Simulation summary

Ba₃B₂Sn₃O₁₂ (P6̄2m) by DFT-HSE06 → theoretical band gap 4.30 eV
CuBaNaF₆ (P312) by DFT-HSE06 → theoretical band gap 4.27 eV
Al₄GdPr₃O₁₂ (R32) by DFT-HSE06 (remark: 4f levels left out) → theoretical band gap 5.69 eV
Bi₂OsNiZr₂ (I4̄2d) by DFT-r2SCAN → theoretical band gap 0.59 eV
Sc2S3 (R-3c), +1.6% biaxial strain in the (11-20) plane by DFT-PBEsol → theoretical band gap 1.37 eV; vs experiment: unstrained Sc2S3 (Fddd): band gap = 2.8 eV
I-WCu₂Se₄ by GW (G0W0@r²SCAN) → theoretical band gap 1.98 eV
Al₃Sc₂Y₃O₁₂ garnet, structure relaxed at the r²SCAN level by LAK → theoretical band gap 5.11 eV; vs experiment: band gap = 6.0 eV (garnet, 298 K)
SnMn₂CaO₆ (R3) by r²SCAN+U → theoretical band gap 0.86 eV
InHgPSe(112̄0) surface (R3m), 10.5 Å thick by HISS → theoretical band gap 1.76 eV
InAlGa₄N₆ (Cmmm), under uniaxial strain of +1.6% in the [001] direction by evGW0@r²SCAN → theoretical band gap 1.28 eV
Fe₁₇Th₂H₃ (R3̄m) by DFT-r2SCAN → theoretical band gap 0.00 eV
Al₃GaN₄ (R3̄m), under uniaxial strain of -1.5% in the [11̄00] direction by MN15-L → theoretical band gap 4.48 eV; vs experiment: Al0.75Ga0.25N (alloy, wurtzite, P63mc): band gap = 5.25 eV (film, 300 K, deep-UV photoluminescence)
RuTaNbC (P6̄m2) by DFT-HSE06 → theoretical band gap 0.00 eV
Bi₂GeTe₄ (R3̄m) by DFT-HSE06 → theoretical band gap 0.86 eV; vs experiment: band gap = 0.19 eV (trigonal)
SnZnNaSb (P2₁2₁2₁) by r²SCANh → theoretical band gap 0.73 eV
Cr₂Mo₂C₃ (C2/m), in the unit cell of Ti₂Cr₂C₃ by DFT-r2SCAN → theoretical band gap 0.00 eV